{"formula": "ScGeSe3", "sg": "R-3", "xc": "HSE06+D3", "calculated E_g^dir [eV]": 1.92, "calculated SOC-corrected band gap [eV]": 1.62, "mass per unit volume [g/cc]": 5.02, "energy above the lowest-energy combination of other phases [meV/atom]": 13}
{"formula": "PaGa2Br6", "sg": "R-3", "xc": "r2SCAN+rVV10", "calculated E_g^dir [eV]": 1.20, "calculated SOC-corrected band gap [eV]": 0.98}
{"formula": "InS", "sg": "Pnnm", "xc": "HSE06", "calculated E_g^dir [eV]": 2.65, "calculated SOC-corrected band gap [eV]": 2.53, "mass per unit volume [g/cc]": 4.77, "energy above the lowest-energy combination of other phases [meV/atom]": 18, "experiment": "smallest direct gap = 2.58 eV (orthorhombic, single crystal, 10 K, optical absorption), band gap = 1.9 eV (single crystal, 300 K, optical measurements), density = 5.18 g/cm³"}
{"formula": "CrCeBa2O6", "sg": "I4/mmm", "xc": "r2SCAN+U", "calculated E_g^dir [eV]": 0.88}
{"formula": "NpAcSrN4", "sg": "I4mm", "xc": "r²SCAN", "calculated E_g^dir [eV]": 0.64, "calculated SOC-corrected band gap [eV]": 0.00}
{"formula": "Ga2Mg3Te4", "sg": "I41/amd", "xc": "HSE06", "calculated E_g^dir [eV]": 0.66, "calculated SOC-corrected band gap [eV]": 0.64}
{"formula": "Co2MnP2O8", "sg": "P21/c", "xc": "HSE06", "calculated E_g^dir [eV]": 4.51}
{"formula": "Cs2GaNpBr6", "sg": "C2/m", "xc": "r2SCAN+rVV10", "calculated E_g^dir [eV]": 1.77, "calculated SOC-corrected band gap [eV]": 1.66}
{"formula": "Li10ZnP4S16", "sg": "P1", "xc": "r²SCAN", "calculated E_g^dir [eV]": 3.10}
{"formula": "rhombohedral Nb2PbO6", "sg": "R3m", "xc": "HSE06", "calculated E_g^dir [eV]": 4.04, "calculated SOC-corrected band gap [eV]": 3.97, "calculated lowest direct energy gap with spin–orbit effects [eV]": 4.01}
{"formula": "Ni2CdRb3F9", "sg": "P-3m1", "xc": "HSE06", "calculated E_g^dir [eV]": 6.04}
{"formula": "K3CdB5O10", "sg": "P21/c", "xc": "vdW-DF2", "calculated E_g^dir [eV]": 3.52}
{"formula": "CoTlCl4", "sg": "P-1", "xc": "HSE06", "calculated E_g^dir [eV]": 1.85, "calculated SOC-corrected band gap [eV]": 1.81}
{"formula": "Tl2CdC2O6", "sg": "R-3m", "xc": "HSE06", "calculated E_g^dir [eV]": 4.81, "calculated SOC-corrected band gap [eV]": 4.42, "calculated lowest direct energy gap with spin–orbit effects [eV]": 4.67}
{"formula": "BiRaO3", "sg": "C2/m", "xc": "HSE06", "calculated E_g^dir [eV]": 1.71, "calculated SOC-corrected band gap [eV]": 0.37, "calculated lowest direct energy gap with spin–orbit effects [eV]": 1.64}
{"formula": "Fr2S3", "sg": "Cmc21", "xc": "HSE06", "calculated E_g^dir [eV]": 2.45, "calculated SOC-corrected band gap [eV]": 2.35, "calculated lowest direct energy gap with spin–orbit effects [eV]": 2.45}